When V3Ga (A15, Pm-3n, Z = 2) is measured, the cell volume is 111.8 Å³, or 13.97 Å³ per atom. Researchers measured Al (Fm-3m, 4 atoms per cell) and found that its cell volume is 65.45 Å³, or 16.36 Å³ per atom. Researchers measured RbBr (Fm-3m, 8 atoms per cell) and found that its cell volume is 328.5 Å³, or 41.06 Å³ per atom. When SiO2 (P3221, Z = 3, 298 K, diffraction) is measured, the cell volume is 113.2 Å³, or 12.58 Å³ per atom. Researchers measured Y2Cu2O5 (Pnma, Z = 4, diffraction) and found that its cell volume is 495.6 Å³, or 13.77 Å³ per atom. Researchers measured ZnSe (hexagonal, P63mc, Z = 2) and found that its cell volume is 90.44 Å³, or 22.61 Å³ per atom. Researchers measured KNp2Se6 (Immm, 18 atoms per cell, 296 K, diffraction) and found that its cell volume is 480.9 Å³, or 26.72 Å³ per atom. When NaNd2IrO6 (P21/c, Z = 2, diffraction) is measured, the cell volume is 258 Å³, or 12.90 Å³ per atom. Researchers measured SrHfO3 (Pnma, Z = 4, powder, neutron diffraction) and found that its cell volume is 269.7 Å³, or 13.49 Å³ per atom. When SrNi2Ge2 (I4/mmm, 10 atoms per cell) is measured, the cell volume is 178.2 Å³, or 17.82 Å³ per atom. Researchers measured SrLuCuS3 (Cmcm, 24 atoms per cell, powder XRD) and found that its cell volume is 507.5 Å³, or 21.15 Å³ per atom. When Ni2NbAl (Cu2MnAl type, Fm-3m, Z = 4) is measured, the cell volume is 213.2 Å³, or 13.33 Å³ per atom. Researchers measured Li2LaTa2O7 (Ruddlesden-Popper n=2, I4/mmm, Z = 2) and found that its cell volume is 294.1 Å³, or 12.25 Å³ per atom. When Cs6Cl4O (R-3c, hexagonal axes, Z = 6, diffraction) is measured, the cell volume is 2520 Å³, or 38.18 Å³ per atom. Researchers measured Sn7Ru3 (Im-3m, Z = 4, 293 K, diffraction) and found that its cell volume is 818.2 Å³, or 20.46 Å³ per atom. Researchers measured SiO2 (P43212, Z = 4, powder, 303 K, diffraction) and found that its cell volume is 171 Å³, or 14.25 Å³ per atom.